First-principles data

As measured, Ag2PdCl4 (Cmce) has a volume of 23.43 Å³/atom (diffraction). Ag$_2$PdCl$_4$ (silver tetrachloropalladate(II)) [Cmce] was studied in DFT (r2SCAN), where its mean atomic volume equals 24 Å³/atom.
Within r2SCAN+rVV10, Na$_2$Ga$_2$Te$_3$S [C2] is found to have a distance to the convex hull of 22 meV/atom, an E$_{coh}$ per atom of 3.15 eV/atom, a theoretical density of 4.18 g/cm^3 and a ΔE$_f$ with SOC of -0.784 eV/atom.
Within DFT (r2SCAN), CoRuNiAl [P4/nmm] (1 + 1 superlattice) (remark: doubtful: it includes the strain energy of another functional's geometry) is found to have an E$_f$ of -0.2 eV/atom.
Pt$_2$Zn$_3$Ge$_2$ [P6$_3$/mmc] was studied in DFT (r2SCAN), where its density of states at the Fermi energy equals 0.25 per eV per atom.
Ba$_4$ZrO$_6$ [R-3c] was studied in DFT (r2SCAN), where its E$_f$ equals -3.1 eV/atom.
Within r2SCAN+rVV10, C$_{14}$H$_{16}$MnN$_2$O$_6$ [P2$_1$/c] is found to have an average QTAIM charge of N of -1.36 e, an average QTAIM charge of H of 0.22 e, an average QTAIM charge of Mn of 1.57 e, an average QTAIM charge of C of 0.39 e and an average QTAIM charge of O of -1.29 e.
MgPb$_2$SnS$_4$ [P2/m] (+1.2% uniaxial strain along [100]) was studied in DFT (PBEsol), where its lowest zone-center optical phonon frequency (negative if imaginary) equals 43.24 cm^-1.
KGaO2 [I-42d] was studied in SevenNet-0 (machine-learned potential), where its G$_H$ equals 25.57 GPa, its modulus of elasticity (Hill average) equals 67.24 GPa, its elastic tensor component C$_{11}$ equals 127.8 GPa, its elastic tensor component C$_{12}$ equals 37.33 GPa, its elastic tensor component C$_{13}$ equals 49.68 GPa and its elastic tensor component C$_{33}$ equals 57.35 GPa.
Co$_2$Rh$_3$ [C2/m] was studied in DFT (r2SCAN), where its E$_f$ equals 0.0 eV/atom.
Within DFT (r2SCAN), TlBa2LaCu2O7 [Pmm2] is found to have a m$_e$* of 0.95 mₑ.
Within DFT (r2SCAN), trigonal Cr$_5$S$_6$ is found to have a CIE L* of 61, an a* of 1, a CIELAB yellow-blue coordinate b* of 2 and a chroma (C*$_{ab}$) of 2.
Within hybrid DFT (HSE06), Rb2BeTiSe4 [Fddd] is found to have a computed min. direct gap of 2.60 eV and a computed E$_{gap}$ with SO coupling of 2.59 eV.
Fe$_3$Re on top of ZrO$_2$ was studied in DFT (r2SCAN) (remark: a learned potential made the glass), where its work function Φ of the detached electrode equals 4.179 eV and its work of separation W$_{sep}$ without relaxation equals 2.462 J m⁻².
Within r2SCAN+rVV10, KAgSe2 [P21/c] is found to have an E$_f$ of -0.5 eV/atom.
Within DFT (r2SCAN), La6Zn5Al [Cmmm] is found to have a CIE L* of 83, an a* of -4, a CIELAB yellow-blue coordinate b* of -1 and a chroma (C*$_{ab}$) of 4.
Hg$_2$GeO$_4$ [Fddd] was studied in DFT (r2SCAN), where its electric field gradient V$_{zz}$ at Ge equals 1.43 ×10²¹ V/m², its abs(C$_Q$) for Ge equals 6.77 MHz, its highest ν$_{NQR}$(Ge) equals 1.10 MHz, its electric field gradient V$_{zz}$ at O equals 10.4 ×10²¹ V/m² and its asymmetry parameter of the electric field gradient at O equals 0.85.